According to TASK, InTeI (No. 14) has a calculated direct–fundamental bandgap difference (TASK) of 0.00 eV. According to r2SCAN, ScCo2As (No. 225) has a calculated density of 7.54 g/cc, an energy relative to competing phases of 397 meV per atom, an atomization energy per atom of 4.49 eV atom⁻¹ and a N(EF) of 0.13 per eV per atom. According to PET-OMAD, magnesium thioaluminate (No. 121) has a thermal pressure coefficient at room temperature from a machine-learning potential of 0.57 MPa/K. According to r2SCAN, Tl2SnSb2S6 (No. 147) has an optical permittivity ε_opt of 7.81. At the PBEsol level, KCdSb (P4/nmm) (remark: doubtful: the k-mesh, or the interpolation on it, may be too coarse) shows a lowest optical phonon frequency at Γ (imaginary shown as negative) of 37.28 cm⁻¹. According to r2SCAN, Sc2CF2 (No. 164) has a V/N of 12.6 Å³ per atom. At the r2SCAN+U level, Ba2TiReO6 (Pmma) shows a highest magnetic moment on any atom of 1.13 μ_B, a magnetisation μ0M of 0.00 T and an energy of the lowest non-ferromagnetic order relative to the ferromagnetic state of -392.4 meV per magnetic atom. According to PBEsol, a neutral Li-on-Nb antisite (site 1 of 2) in NaLiNb2O6 (R3) (40-atom cell) has a mean radial shift ⟨Δr⟩ of the defect's first neighbours (negative if inward) of 0.101 Å and a max. displacement of host atoms of 0.409 Å. At the r2SCAN level, OsBeGe (No. 107) shows a heat of formation of -0.19 eV atom⁻¹. At the PBEsol level, ZnSiN2 (P3m1) (-2% biaxial strain in the (0001) plane) shows a CBM effective mass of 0.25 m0. At the r2SCAN+U level, Cs3NiO2(CO3) (No. 2) shows a calculated density of 4.17 g/cc and an energy relative to competing phases of 26 meV per atom. At the r2SCAN level, LuBiTa2O8 (C2) shows a V/N of 12.5 Å³ per atom. At the HSE06, of the electrons alone, at long wavelengths level, boron nitride (No. 160) shows a RI of 1.778 and a birefringence of 0.511. In the lab, BN (cubic (zincblende), F-43m) shows a refractive index of 2.117 (at 589 nm, 300 K). In the lab, BN (hexagonal layered (hBN), P63/mmc) shows a size of the birefringence of 0.9 (single crystal, at 250 nm, optically negative, imaging spectroscopic ellipsometry). According to GW (G0W0 from PBE), InGaO3 II has a calculated smallest valence-to-conduction band gap at the same k-point of 3.122 eV. Experiment gives InGaO3 (β-Ga2O3 type, C2/m) a band gap of 3.3 eV (approximate). At the HSE06 level, KCuZrSe3 (No. 63) shows a calculated minimum direct band gap of 1.03 eV and a calculated density of 4.84 g/cc. In experiments on KCuZrSe3 (Cmcm), the band gap is 0.9 eV (powder, diffuse reflectance). According to r2SCAN+rVV10, indium monochloride (No. 63) has an effective hole mass mh* along the direction of largest mass of 1.79 m0, an energy separation between the highest and second-highest valence bands at the VBM k-point of 2.13 eV, a minimum energy separation to the next conduction band for states near the CBM of 1.11 eV, a minimum VB1–VB2 splitting over states near the VBM of 1.95 eV and a mean in-plane effective mass of holes mh* of 0.26 m0.